(110)-oriented Ti2MnFe surface (P4/mmm, No. 123), 6.2 Å film by PBEsol+DMFT → electronic heat capacity coefficient 40.72 mJ/(mol K²)
Ta3Ni (Pm-3n, No. 223) by PBEsol+DMFT → electronic heat capacity coefficient 8.052 mJ/(mol K²)
Gd4Ni13C4 (Cmmm, No. 65) by r2SCAN → hull distance 10 meV atom⁻¹, cohesive energy Ec 5.40 eV atom⁻¹, Fermi-level density of states 0.40 per eV per atom, bare Sommerfeld coefficient 19.7 mJ/(mol K²), ρ_calc 8.87 g/cm³
Co5Ni3Pt2 (Amm2, No. 38) by PBEsol+DMFT → electronic heat capacity coefficient 190.1 mJ/(mol K²)
TmTl3 (Pm-3m) by r2SCAN (remark: 4f levels left out) → hull distance 0.0 meV atom⁻¹, Fermi-level density of states 0.47 per eV per atom, bare Sommerfeld coefficient 4.40 mJ/(mol K²), ρ_calc 12.54 g/cm³, formation energy with SOC -0.266 eV atom⁻¹
Ta2V3P2 (C2/m) by r2SCAN → hull distance 74 meV atom⁻¹, cohesive energy Ec 6.00 eV atom⁻¹, Fermi-level density of states 0.74 per eV per atom, bare Sommerfeld coefficient 12.18 mJ/(mol K²), ρ_calc 9.80 g/cm³, formation energy with SOC -0.759 eV atom⁻¹
MgSiN2 (P3m1, No. 156) by PBEsol → lowest q = 0 optical phonon frequency ν_opt (minus sign if imaginary) 202.2 cm-1, mean linear expansion coefficient α at room temperature 4.551 ppm/°C, basal-plane linear expansion coefficient α⊥ at room temperature 4.960 ppm/°C, linear thermal expansivity along c at room temperature 3.734 ppm/°C, Grüneisen parameter at room temperature 0.890, heat capacity at room temperature under constant pressure 63.88 J/(mol K) [lab value: MgSiN2 (Pna21): linear thermal expansion coefficient = 3.82 10⁻⁶/K (polycrystal, 300 K), linear thermal expansion coefficient = 4 10⁻⁶/K (along c, 300 K, neutron powder diffraction), heat capacity = 61.72 J/(mol K) (polycrystal, 300 K, adiabatic calorimetry)]
MnSbTe (P2_1/c, No. 14) by PBEsol+DMFT → electronic heat capacity coefficient 27.789 mJ/(mol K²)
Cu3GeO4 (I-42m, No. 121) by r²SCAN+U → hull distance 107 meV atom⁻¹, Fermi-level density of states 0.18 per eV per atom, bare Sommerfeld coefficient 3.44 mJ/(mol K²), ρ_calc 5.78 g/cm³
W5Mo (P4/mmm, No. 123) by PBEsol+DMFT → electronic heat capacity coefficient 7.884 mJ/(mol K²)
WFe5 (P4/mmm, No. 123) by r2SCAN → hull distance 72 meV atom⁻¹, cohesive energy Ec 5.14 eV atom⁻¹, Fermi-level density of states 0.68 per eV per atom, bare Sommerfeld coefficient 9.60 mJ/(mol K²), ρ_calc 10.46 g/cm³, formation energy with SOC 0.075 eV atom⁻¹
LaRu2SiAs (I4mm, No. 107), at 6 GPa by PBEsol+DMFT → electronic heat capacity coefficient 4.645 mJ/(mol K²)
Y3TiPd12 (P4/mmm) by r2SCAN → hull distance 3 meV atom⁻¹, cohesive energy Ec 4.97 eV atom⁻¹, Fermi-level density of states 0.30 per eV per atom, bare Sommerfeld coefficient 11.4 mJ/(mol K²), ρ_calc 9.98 g/cm³
ScHfIrZn (F-43m) by r2SCAN → hull distance 49 meV atom⁻¹, cohesive energy Ec 5.45 eV atom⁻¹, Fermi-level density of states 0.39 per eV per atom, bare Sommerfeld coefficient 3.64 mJ/(mol K²), ρ_calc 11.42 g/cm³, formation energy with SOC -0.710 eV atom⁻¹
amorphous TiO2-ZrO2-SiO2 (29 mol% ZrO2 and 23 mol% SiO2, balance TiO2) by r²SCAN+rVV10 (remark: a learned potential made the glass) → phonon entropy Sph (T = 300 K) 2.06 k_B per atom, ZPE 79.8 meV atom⁻¹
Ca2CrNbO6 (P2_1/c, No. 14) by r²SCAN+U → constant-volume heat capacity at 50 K 18 J/(mol K), constant-volume heat capacity at 100 K 71 J/(mol K), constant-volume heat capacity at 200 K 152 J/(mol K), constant-volume heat capacity at 298 K 192 J/(mol K), constant-volume heat capacity at 600 K 232 J/(mol K), constant-volume heat capacity at 1000 K 243 J/(mol K)
TlV5S8 (Cm, No. 8) by r2SCAN → entropy of lattice vibrations at 50 K 42 J/(mol K), entropy of lattice vibrations at 100 K 118 J/(mol K), entropy of lattice vibrations at 200 K 272 J/(mol K), entropy of lattice vibrations at 298 K 389 J/(mol K), entropy of lattice vibrations at 600 K 619 J/(mol K), entropy of lattice vibrations at 1000 K 794 J/(mol K)
IrCo4Ni3 (C2/m, No. 12) by PBEsol+DMFT → electronic heat capacity coefficient 140.64 mJ/(mol K²)
Ca2NiAl3 (R-3m, No. 166) by r2SCAN → hull distance 85 meV atom⁻¹, cohesive energy Ec 3.61 eV atom⁻¹, Fermi-level density of states 0.50 per eV per atom, bare Sommerfeld coefficient 7.08 mJ/(mol K²), ρ_calc 3.14 g/cm³
MgCoIr2B (P4/mmm, No. 123) by PBEsol+DMFT → electronic heat capacity coefficient 15.325 mJ/(mol K²)
CrPd2 (Immm, No. 71) by r2SCAN → hull distance 0.0 meV atom⁻¹, cohesive energy Ec 4.06 eV atom⁻¹, Fermi-level density of states 0.80 per eV per atom, bare Sommerfeld coefficient 5.70 mJ/(mol K²), ρ_calc 9.98 g/cm³
RbMoBr6 (R-3m, No. 166) by PBEsol+DMFT → electronic heat capacity coefficient 54.312 mJ/(mol K²)
LaCoAl6 (P4/mmm, No. 123) by PBEsol+DMFT → electronic heat capacity coefficient 8.400 mJ/(mol K²)
PtNi2Te3Se3 (R3, No. 146), on the lattice of PtPd2Te3Se3 by PBEsol+DMFT → electronic heat capacity coefficient 9.891 mJ/(mol K²)